DFT results

## In₃S₄ (space group Pm-3m, No. 221)
a learned potential, on a structure that the potential relaxed and DFT didn't results
MLIP-relaxed volume (no DFT relaxation): 21.31 A^3/atom
formation energy from a machine-learning potential on its own relaxed structure without DFT relaxation: -0.485 eV per atom
MLIP energy above competing phases (MLIP-relaxed structure, no DFT relaxation): 248 meV/atom
measured: In3S4 (Fd-3m): volume = 22.02 Å³/atom (diffraction)

## RuTe₂Zr₆ (space group P31m, No. 157), neutral Zr vacancy defect (13-fold site), calculated in a cell of 27 atoms
r²SCAN results
density of states N(E) averaged over approximately EF ± 0.4 eV: 0.789 states/eV per atom

## KAuH2Cl8 (space group P-1)
HSE06 results
theoretical smallest direct band-gap energy Eg,dir: 2.95 eV
theoretical band gap with SOC: 2.99 eV
theoretical SOC-corrected minimum direct gap: 3.00 eV

## AlLiSe₂ (space group I-42d, No. 122)
GW (G0W0 from HSE06) results
theoretical band gap Eg: 4.58 eV
measured: AlLiSe2 (Pna21): band gap = 3.6 eV (powder, optical band gap)